## NaMg2AlS4 in I-42m
r²SCAN results
ρ_calc: 2.08 g/cc
cohesive energy (E_coh): 4.01 eV per atom

## AlInZn2O5 in No. 186
r²SCAN results
ρ_calc: 5.75 g/cc
energy above the convex hull of competing phases: 42 meV per atom
cohesive energy (E_coh): 4.72 eV per atom

## B2 ScAg in Pm-3m, +3% uniaxial strain along [001]
r²SCAN results
lowest q = 0 optical phonon frequency ν_opt (minus sign if imaginary): 161.7 cm^-1

## LiCu2Br3 in Imm2
r²SCAN results
total (electronic + ionic) dielectric constant used for polaron modeling: 6.0

## Ge2P2Te, freestanding sheet, two layers, turned 180°, P over a deeper P
r2SCAN+D3(BJ) results
work function Φ: 5.15 eV

## Fe2OF4 in No. 23
r2SCAN+U results
largest local moment: 3.75 μ_B
spontaneous magnetization: 0.00 T
FM stabilisation energy against the most favourable competing order: -269.8 meV per magnetic atom

## Mo6BaS8 in No. 148
r²SCAN results
ρ_calc: 5.33 g/cc
energy above the convex hull of competing phases: -12 meV per atom
cohesive energy (E_coh): 5.01 eV per atom
density of states at the Fermi level: 0.20 per eV per atom

## Ga2TlKRb in No. 139
r²SCAN results
bulk modulus B0: 21 GPa

## Lu2TaO6H in No. 7
HSE results
total magnetic moment per atom: 0.00 Bohr magnetons per atom

## CaCu5-type Cu5Y in No. 191
GGA-PBEsol results
elastic stiffness constant C33: 216.3 GPa
elastic stiffness constant C44: 50.91 GPa
νH: 0.323
polycrystalline longitudinal elastic wave velocity vl: 4.964 km/s
polycrystalline shear wave velocity: 2.538 km/s
θD from the mean sound velocity: 348.7 K

## K2PtC4N4 in No. 14
HSE results
computed energy band gap: 5.14 eV

## ScYSe2 in No. 164
r2SCAN, from the optical spectrum results
free-carrier plasma frequency ωp: 3.59 eV

## MoW2Ta2N5 in No. 156
PET-MAD-S 1.6 (machine-learned potential) results
shear modulus (VRH average): 119.7 GPa
polycrystalline Young's modulus (Hill): 315.4 GPa
elastic stiffness constant C11: 484.1 GPa
elastic stiffness constant C12: 187.9 GPa
elastic stiffness constant C13: 171.6 GPa
elastic stiffness constant C33: 564.3 GPa

## ZrO2 in No. 87
r²SCAN results
computed energy band gap: 4.75 eV
measured: ZrO2 (P21/c): band gap 5.5 eV

## HgCsOF in No. 11
HSE results
computed Eg^dir: 3.99 eV
ρ_calc: 5.23 g/cc
energy above the convex hull of competing phases: 70 meV per atom

## Ti3Pt in Pm-3n
GGA-PBE results
ρ_calc: 8.76 g/cc
cohesive energy (E_coh): 6.00 eV per atom
density of states at the Fermi level: 1.30 per eV per atom